scandia (Pbcn, #60), temperature: 300 / Boltzmann equation in PET-MAD, on a structure that the potential relaxed and DFT didn't / fractional contribution of the wave-like channel to κph at T = 300 K from the BTE using a machine-learning potential (MLP): 8.00 % / fractional four-phonon scattering rate Γ4/Γ_tot of heat-carrying phonons at 300 K from the Boltzmann transport equation (BTE) using an ML interatomic potential: 3.0 % / MFP below which phonons contribute 50% of κ_lat at 300 K (ML potential, BTE): 29.7 nm / phonon thermal conductivity along a at 300 K from the BTE with MLIP force constants: 10.03 W m⁻¹ K⁻¹ / κ_lat along the b axis at 300 K from the phonon Boltzmann equation with a machine-learned potential: 10.25 W m⁻¹ K⁻¹ / c-axis phonon thermal conductivity κph at T = 300 K (Boltzmann transport equation, MLFF): 8.45 W m⁻¹ K⁻¹ [experiment: Sc2O3 (Ia-3): thermal conductivity 17 W/(m K) (polycrystal, 300 K); Sc2O3 (bixbyite, Ia-3): thermal conductivity 17 W/(m K) (298 K)]